Reported measurements

In the laboratory, NdMgNi4 (F-43m, 24 atoms per cell, powder X-ray diffraction) shows a volume of the conventional unit cell of 354.1 Å³.